Within r2SCAN, B2 NiGa (Pm-3m) is found to have a formation energy per atom of -0.36 eV per atom. As measured, it has a formation enthalpy of -89.7 kJ/mol (by high-temperature direct synthesis calorimetry).

Zr4CS5 (C2/m) was studied in r2SCAN, where its formation energy per atom equals -1.67 eV per atom.

Within PBEsol, cesium cadmium indium telluride (CsCdInTe3) (C2/c) is found to have a formation energy per atom of -0.60 eV per atom.

C3H5NS2 (P-1) was studied in r2SCAN+rVV10, where its formation energy per atom equals -0.08 eV per atom.

N2H3I3 (P21/m) was studied in r2SCAN+rVV10, where its formation energy per atom equals 0.10 eV per atom. When N2H3I3 (Pnma) is measured, the formation enthalpy is 146 kJ/mol (298 K).

Within r2SCAN+D3(BJ), copper(I) hexafluoroantimonate (CuSbF6) (R-3) is found to have a formation energy per atom of -2.21 eV per atom.

Rb2TeF4Br2 (I4/mmm) was studied in SevenNet-l3i5 (machine-learned potential), where its formation energy per atom equals -2.08 eV per atom.

Within r2SCANh, PbCu16Mg8Si7Se24S8 (Cm) is found to have a formation energy per atom of -0.72 eV per atom.

Within r2SCAN+U, strontium plutonium vanadium oxide (Sr2PuVO6) (P21/c) is found to have a formation energy per atom of -3.12 eV per atom.

Within PBEsol, CaZrSn2O7 (C2) is found to have a formation energy per atom of -2.36 eV per atom.

potassium scandium hafnium telluride (K3Sc2HfTe6) (C2/m) was studied in r2SCAN+rVV10, where its formation energy per atom equals -1.34 eV per atom.

rubidium manganese phosphide (RbMnP) (P4/nmm) was studied in r2SCAN+rVV10, where its formation energy per atom equals -0.66 eV per atom.

Within r2SCAN+U, NiIrSbO6 (P42nm) is found to have a formation energy per atom of -1.30 eV per atom.

Within r2SCAN, Sc2Mg3Ru (P4/mmm) is found to have a formation energy per atom of -0.29 eV per atom.

Within r2SCAN, Na3Y3PdO8 (R-3m) is found to have a formation energy per atom of -2.54 eV per atom.

Within r2SCAN, a random solid solution of Cu2Mg0.75Mn0.25SiSe4 (Pmn21) is found to have a formation energy per atom of -0.61 eV per atom.

Within r2SCAN, cerium chromium sulfide (CeCrS3) (Pnma) is found to have a formation energy per atom of -1.75 eV per atom.

Rb3AmP2S8 (P21) was studied in r2SCAN+rVV10, where its formation energy per atom equals -1.19 eV per atom.

Within PBE, europium hexaboride (EuB6) (Pm-3m) is found to have a formation energy per atom of -0.48 eV per atom.

Fe6Co4NiPt intermetallic (C2/m) was studied in r2SCAN (remark: doubtful: it relaxed to a cell whose proportions differ from the given one's by over 8%), where its formation energy per atom equals -0.17 eV per atom.

Y4Pt3Ag intermetallic (R-3m) was studied in r2SCAN, where its formation energy per atom equals -1.05 eV per atom.

Within r2SCAN+rVV10, CaSbAs (Cmcm) is found to have a formation energy per atom of -0.80 eV per atom.

rubidium gold chloride (Rb3Au3Cl8) (C2/c) was studied in r2SCAN+rVV10, where its formation energy per atom equals -1.29 eV per atom.

Within vdW-DF2, L12 LuPd3 is found to have a formation energy per atom of -0.90 eV per atom.